When Mo$_{4}$IrRhCu$_{2}$ in P4/mmm is calculated with HSE, the electronic DOS in a window of about ±0.2 eV centered on the Fermi energy is 0.751 states/eV per atom.
We ran r²SCAN on BaMg$_{9}$Rh$_{2}$ in I4$_{1}$/amd and found that its lightness in the CIE L*a*b* color space is 84, its CIELAB a* (+ red, − green) is 1, its CIELAB b* is 0.00 and its C*$_{ab}$ is 1.
When Cs$_{3}$Pm$_{2}$YS$_{6}$ in C2/m is calculated with r2SCAN+rVV10, the density of states effective mass for electrons is 1.2 mₑ, the conduction-band effective DOS at room temperature is 3.3e+19 per cm³, the ΔE to next CB is 0.54 eV, the hole mass is 1.1 mₑ, the m$_{h}$* (DOS) is 1.9 mₑ and the N$_{V}$ (300 K) is 6.8e+19 per cm³.
We ran r2SCAN+rVV10 on Sr$_{4}$InN in Cmcm and found that its number of 5s electrons per indium atom in filled states is 1.6, its normalized first moment of the occupied In 5s projected density of states about E$_{F}$ is -4.87 eV, its number of 5p electrons per indium atom in filled states is 3.6, its normalized first moment of the occupied In 5p projected density of states about E$_{F}$ is -0.68 eV, its number of 2p electrons per nitrogen atom in filled states is 4.9 and its normalized first moment of the occupied N 2p projected density of states about E$_{F}$ is -1.83 eV.
When Rb$_{2}$Tl$_{2}$PbBr$_{6}$ in C2/m is calculated with HSE, the calculated E$_{gap}$ is 3.68 eV.
We ran r2SCAN+rVV10 on La$_{4}$SbSeS$_{2}$ in P2/m and found that its elastic constant C$_{11}$ is 126 GPa, its elastic constant C$_{12}$ is 39.4 GPa, its elastic constant C$_{13}$ is 57.6 GPa, its elastic constant C$_{22}$ is 127 GPa, its elastic constant C$_{23}$ is 58.5 GPa and its elastic constant C$_{33}$ is 109 GPa.
We ran r2SCAN+U+rVV10 on Cl6CrK2Rb in P21/c, no. 14 and found that its number of 3p electrons per chlorine atom in filled states is 5.6 and its mean energy of the filled chlorine 3p states measured from the valence band edge is -1.29 eV.
We ran GGA-PBEsol on BaSrCa2S8 in P2 and found that its average high-frequency dielectric constant is 6.112 and its zero-frequency electronic refractive index (directional average) is 2.472.
We ran r2SCAN+SOC on Ag$_{2}$CdSiSe$_{3}$S in Cm (remark: The undoped crystal's own electrons and holes change the coefficient by 10 μV/K or more up to 10¹⁸ per cm³ at 900 K, and the second set's often at heavier doping and lower temperature too. Those values hang on the gap, and on giving electrons and holes the same relaxation time. r2SCAN usually makes a gap too narrow. HSE06 gives these bands a gap of 1.51 eV) and found that its S (undoped, 600 K) is -555 uV/K and its S (undoped, 900 K) is -385 uV/K.
When Pt7Ni2 in P-31m (+0.8% biaxial strain in the (11-20) plane) is calculated with GGA-PBEsol, the lowest zone-center optical phonon frequency (negative if imaginary) is 64.06 cm⁻¹.
When MnSc$_{2}$TeO$_{8}$ in Cmmm is calculated with r2SCAN+U, the mean onsite force constant of the manganese atoms is 392 N/m, the mean onsite force constant of the scandium atoms is 263 N/m, the mean onsite force constant of the tellurium atoms is 682 N/m and the mean onsite force constant of the oxygen atoms is 229 N/m.
We ran LDA on C$_{16}$H$_{6}$Cl$_{2}$N$_{4}$ in P2$_{1}$/c (under an applied pressure of 4 GPa) and found that its electron effective mass is 1.38 mₑ.
We ran r2SCAN+rVV10 on Bi6GeTe10 in R-3m and found that its elastic constant C$_{11}$ is 73.5 GPa, its elastic constant C$_{12}$ is 18.4 GPa, its elastic constant C$_{13}$ is 19.2 GPa, its elastic constant C$_{33}$ is 34.9 GPa, its elastic constant C$_{44}$ is 21.3 GPa and its elastic constant C$_{14}$ is -10.8 GPa.
When In$_{2}$Al$_{4}$P$_{3}$As$_{3}$ in P3m1 (+2% biaxial strain in (0001), no Poisson relaxation) is calculated with GGA-PBEsol (remark: without LO-TO splitting), the top zone-centre optical mode is 434 cm⁻¹.
When Ba$_{3}$TiNb$_{2}$O$_{9}$ in P$\bar{3}$m1 is calculated with r2SCAN+U (remark: may be too low, without LO-TO splitting), the largest phonon frequency in the Brillouin zone is 660 cm⁻¹.
We ran r2SCAN with HSE06 band edges on a $\mathrm{Li_{i}}$ center in Be$_{2}$PN$_{3}$ in Cmc2$_{1}$ (at the chemical potential limit most favorable to the defect) (remark: further charges may be stable) and found that its energy of formation for net charge +1 with the electron chemical potential at the VBM is -0.68 eV and its energy of formation for net charge 0 with the electron chemical potential at the VBM is 4.52 eV.
We ran GGA-PBEsol on Lu$_{6}$TaO$_{12}$ in R$\bar{3}$ (constrained to the Sc$_{6}$TaO$_{12}$ lattice) and found that its electronic DOS in a window of about ±0.4 eV centered on the Fermi energy is 0.415 states/eV per atom.
We ran r²SCAN on LiLa$_{2}$HO$_{3}$ in Immm and found that its one-dimensional rms displacement of Li atoms at 298 K is 0.133 Å, its one-dimensional rms displacement of La atoms at 298 K is 0.069 Å, its one-dimensional rms displacement of O atoms at 298 K is 0.090 Å and its one-dimensional rms displacement of H atoms at 298 K is 0.144 Å.
When a random solid solution of Sn$_{0.057}$Zn$_{0.943}$Se in F$\bar{4}$3m is calculated with r²SCAN, the mean nearest-neighbour Zn–Se distance is 2.46 Å and the mean nearest-neighbour Sn–Se distance is 2.83 Å.
When SiGe in I2$_{1}$3 (constrained to the SiSn lattice) is calculated with GGA-PBEsol (remark: doubtful), the λ is 0.118 and the electronic MFP λ$_{e}$ (T = 300 K) is 26.65 nm.
When tetragonal SrTiO$_{3}$ (-1% axial strain in the [100] direction) is calculated with HSE, the calculated E$_{gap}$ is 3.38 eV. In the lab, unstrained SrTiO3 (perovskite, I4/mcm) shows a band gap of 3.26 eV (single crystal, 3 K, optical absorption).
When a random solid solution of ZnS$_{0.067}$O$_{0.933}$ in P6$_{3}$mc is calculated with HSE, the calculated E$_{gap}$ is 2.18 eV.
When Ti$_{5}$TaRh$_{4}$ in P4/mmm is calculated with r²SCAN (remark: elastically unstable), the elastic constant C$_{11}$ is 200 GPa, the elastic constant C$_{12}$ is 240 GPa, the elastic constant C$_{13}$ is 146 GPa, the elastic constant C$_{33}$ is 269 GPa, the elastic constant C$_{44}$ is 66.4 GPa and the elastic constant C$_{66}$ is 68.4 GPa.
We ran r2SCAN+SOC on FeIr$_{3}$ in Pmmm and found that its MCA constant is 3.03 MJ/m³ and its MCA energy is 1.0 meV per magnetic atom.
We ran r²SCAN on BaAg$_{2}$In$_{2}$ in I4/mmm and found that its unscreened free-carrier plasma energy ħω_p is 5.35 eV, its lowest of the three principal unscreened plasma energies is 3.82 eV, its lowest volume plasmon energy E$_{p}$ is 9.52 eV, its quasi-static Q$_{LSPR}$ (−ε$_{1}$/ε$_{2}$) at 633 nm is 1.4, its opaque-surface solar absorptance α$_{sol}$ is 30 % and its luminous transmittance T$_{lum}$ for a 10 nm thin film is 42 %.
We ran LAK on NbAu2 in P6/mmm (at 8 GPa) and found that its electronic DOS in a window of about ±0.2 eV centered on the Fermi energy is 0.277 states/eV per atom and its average v$_{F}$ is 6.835 10⁵ m/s.
We ran r²SCAN on Eu$_{3}$Y(PO$_{4}$)$_{4}$ in Cm and found that its compression modulus is 132 GPa.
We ran r2SCAN+rVV10 on I41md NbP(001) on Pmc21 AlInN2(010) [wurtzite (10-10)] and found that its shortest nearest-neighbor distance across the interface is 2.09 Å.
We ran B1WC on In$_{4}$AlP$_{2}$Sb$_{3}$ in Imm2 (constrained to the In$_{4}$AlAs$_{2}$Sb$_{3}$ lattice) and found that its calculated E$_{g}$ (direct) is 0.406 eV.
When NaLiScSbS$_{4}$ in P2/m is calculated with vdW-DF-C09, the calculated E$_{gap}$ is 1.32 eV.
We ran r²SCAN on ScPt in Cmcm and found that its ε$_{2}$^inter(3 eV) is 6.3 and its ε$_{2}$^inter(5 eV) is 15.
We ran r2SCAN+rVV10 on C$_{3}$H$_{10}$I$_{3}$NO$_{3}$Pb in C2 and found that its effective electron mass in the b direction is 0.096 mₑ and its electron effective mass along [001] is 3.8 mₑ.